Calculated properties

crystal	symmetry	system	theory	remark	result	observed
CsNdS2	R-3m, #166	evaluated at temperature T = 300 K	r²SCAN+rVV10	-	cutoff frequency for 50% of the phonon heat transport in 100 nm grains 58 1/cm; cutoff frequency for 90% of the phonon heat transport in 100 nm grains 121 1/cm	-
RbNbS6	Cc, #9	-	r²SCAN+rVV10 shifted to the HSE06 gap	-	refractive index n at 12° from [100] (λ = 589 nm) 2.52; nb(589 nm) 2.58; RI at 589 nm (12° from the c axis) 2.76	-
ThGeSe	I4/mmm, #139	-	HISS	-	density of electronic states g(E) within roughly 0.4 eV on either side of the Fermi level 0.129 states/eV per atom	-
SrLaMnO4	Cmcm	-	r²SCAN+U	-	average Bader volume of Sr 15.8 Å^3; average Bader volume of La 18.3 Å^3; average Bader volume of Mn 7.4 Å^3; average Bader volume of O 13.2 Å^3	-
Ba2Zn2SiPb	P-6m2, #187	-	TM	-	density of electronic states g(E) within roughly 0.2 eV on either side of the Fermi level 0.371 states/eV per atom	-
PdNi2Ge2	P1, #1	In at the Pd position (In_{Pd}) (12-fold site), 1 of 6 replaced	WC	doubtful: it includes the strain energy of another functional's geometry	energy of substitution 1.64 eV	-
Ba3CaF8	I4/mmm	-	r2SCAN meta-GGA	-	main component Vzz of the EFG tensor at Ca 0.026 ×10²¹ V/m²; quadrupole asymmetry parameter for calcium 0.00; absolute value of eQV_zz/h at the calcium nucleus 0.026 MHz; highest pure quadrupole resonance frequency of calcium 0.006 MHz; main component Vzz of the EFG tensor at F 1.36 ×10²¹ V/m²; quadrupole asymmetry parameter for fluorine 0.24	-
RbBiSe2	R-3m, #166	-	PET-OMat-S (machine-learned potential)	without LO-TO splitting	maximum zone-center phonon frequency (no LO-TO splitting) 148 1/cm	-
SrZnOSe	P63mc, #186	-	HSE06 hybrid DFT	-	calculated minimum direct band gap 3.19 eV; calculated SOC-corrected band gap 3.06 eV; calculated direct band gap with SOC 3.06 eV	-
IrAsO4	C2/c, #15	-	DFT (PBEsol)	-	formation energy per atom -0.96 eV atom⁻¹	-
CuSnAs	P3m1, #156	-	r2SCAN meta-GGA	-	bare Drude plasma energy 4.88 eV; minimum unscreened plasma energy over polarizations 3.80 eV; lowest bulk plasmon energy 15.48 eV; localized surface plasmon resonance quality factor −ε1/ε2 at 633 nm 0.11; solar absorptance of an opaque sample 40 %; visible light transmittance of a 10 nm film 13 %	-
PrAsS	Pnma, #62	p-type transport	r²SCAN + spin-orbit coupling	The undoped crystal's own electrons and holes change the coefficient by 10 μV/K or more up to 10¹⁸ per cm³ at 300 K, up to 10¹⁹ at 600 K and up to 10²⁰ at 900 K, and the second set's often at heavier doping and lower temperature too. Those values, of which some even have their sign reversed, hang on the gap, and on giving electrons and holes the same relaxation time. r2SCAN usually makes a gap too narrow. In the DFT code and without spin-orbit coupling, HSE06 gives these bands a gap of 0.05 eV	absolute Seebeck coefficient S(T = 900 K) at doping level N = 1e+18 cm⁻³ -62 μV K⁻¹; absolute Seebeck coefficient S(T = 900 K) at doping level N = 1e+19 cm⁻³ -31 μV K⁻¹; absolute Seebeck coefficient S(T = 900 K) at doping level N = 1e+20 cm⁻³ 90 μV K⁻¹; absolute Seebeck coefficient S(T = 900 K) at doping level N = 1e+21 cm⁻³ 73 μV K⁻¹	-
V2Nb3MoC4	P3m1, #156	-	r2SCAN meta-GGA	-	net magnetic moment μ 0.00 μB per atom	-
C12H14N4O3	P-1	-	r²SCAN+rVV10 shifted to the HSE06 gap	-	zero-frequency electronic refractive index 1.70; electronic contribution to the dielectric constant 2.90; n(589 nm) 1.74; birefringence in the long-wavelength limit 0.294; birefringence at a wavelength of 589 nm 0.333; Abbe's number 28	-
AuAsS	Pca21, #29	P at the S position (P_{S})	r²SCAN+rVV10 with HSE06 band edges	-	unpaired electron count at charge 0 1; unpaired electron count at charge -1 0.00	-
LiV2Se4	C2/m, #12	-	r2SCAN meta-GGA	-	formation energy per atom -1.02 eV atom⁻¹	-
RaAg2GeO4	I222, #23	-	r2SCAN meta-GGA	-	shear modulus 28 GPa; Young modulus 74 GPa	-
orthorhombic germanium disulfide	-	S vacancy (V_{S}), Wyckoff position 16b at (0.06, 0.37, 0.82), most favourable chemical potential limit for the defect	r²SCAN+rVV10 with HSE06 band edges	-	formation energy at the VBM for charge state +2 -0.83 eV; formation energy at the VBM for charge state +1 0.57 eV; formation energy at the VBM for charge state 0 0.95 eV; formation energy at the VBM for charge state -1 3.38 eV; formation energy at the VBM for charge state -2 6.17 eV	-
SrCaMgAsP	Cmc21, #36	-	r²SCAN+rVV10 and r²SCAN	-	electron polaron coupling constant α 0.931; electron polaron stabilization energy 29 meV; polaron mass for electrons 0.44 mₑ; hole Fröhlich parameter αh 1.20; binding energy of the hole polaron 39 meV; polaron mass for holes 0.82 mₑ	-
Sc3N2	P-3m1, #164	-	r2SCAN meta-GGA	-	3d orbital population per Sc atom (occupied states) 1.6; mean energy of the filled scandium 3d states measured from the Fermi level -2.86 eV; 2p orbital population per N atom (occupied states) 4.2; mean energy of the filled nitrogen 2p states measured from the Fermi level -4.26 eV	-
W2CoPd2Si4	P3m1, #156	-	SOGGA11	-	density of electronic states g(E) within roughly 0.2 eV on either side of the Fermi level 0.652 states/eV per atom	-
V3AlH3	Pm-3n	-	r2SCAN meta-GGA	-	main component Vzz of the EFG tensor at V -4.33 ×10²¹ V/m²; quadrupole asymmetry parameter for vanadium 0.00; absolute value of eQV_zz/h at the vanadium nucleus 5.44 MHz; highest pure quadrupole resonance frequency of vanadium 1.17 MHz; main component Vzz of the EFG tensor at Al 0.00 ×10²¹ V/m²; main component Vzz of the EFG tensor at H 0.57 ×10²¹ V/m²	-
SrPd2Al3	Cmcm	-	r2SCAN meta-GGA	-	spectral width of the indefinite-permittivity range 0.00 eV; interband ε2 averaged over 800–2500 nm 33	-
TlPTeO5	P-1, #2	-	r2SCAN meta-GGA	-	6s orbital population per Tl atom (occupied states) 1.9; occupied Tl 6s band center relative to the valence band maximum -2.21 eV; 6p orbital population per Tl atom (occupied states) 0.5; occupied Tl 6p band center relative to the valence band maximum -2.98 eV; 3p orbital population per P atom (occupied states) 1.1; occupied P 3p band center relative to the valence band maximum -5.37 eV	-
Be4OsGe	F-43m, #216	cell parameters taken from Be4FeGe	DFT (PBEsol)	-	density of electronic states g(E) within roughly 0.2 eV on either side of the Fermi level 0.138 states/eV per atom; VRH shear modulus G 110.1 GPa; modulus of elasticity (Hill average) 291.2 GPa; elastic constant C11 528.2 GPa; elastic constant C12 145.6 GPa; elastic constant C44 74.75 GPa	-
Sr2RuGa3	P63/mmc, #194	-	r2SCAN meta-GGA	-	C11 80.8 GPa; C12 23.2 GPa; C13 43.9 GPa; C33 160 GPa; C44 46.6 GPa	-
ZrTaTe4	P-3m1	-	r²SCAN+rVV10	-	Drude plasma frequency 3.26 eV; rms band velocity at the Fermi level 4.55 ×10⁵ m/s; ρ0λ product 22.4 ×10⁻¹⁶ Ω m²; minimum plasma energy ħω_p 0.95 eV; maximum plasma frequency 3.94 eV; best-axis ρλ 15.6 ×10⁻¹⁶ Ω m²	-
cadmium selenide	P63/mmc, #194	-	r2SCAN meta-GGA	-	V/N 23.3 A^3/atom	CdSe (P63mc): volume 28.05 Å³/atom (diffraction)
CaMoF5	C2/c	-	r²SCAN+U	-	V/N 15.9 A^3/atom	-
Y6Se5	C2/m, #12	-	r²SCAN+rVV10	-	shear modulus 36.2 GPa; Young modulus 94.1 GPa; Poisson ratio (ν) 0.30; ρ 5.61 g/cm3; incompressibility K 78.3 GPa; universal elastic anisotropy index 1.2	-
SrLaGa3O7	Cmm2, #35	-	r2SCAN meta-GGA	-	net magnetic moment μ 0.00 μB per atom	-
C28H22CuN8O6	P-1, #2	-	r²SCAN+rVV10	-	bulk modulus B0 21 GPa	-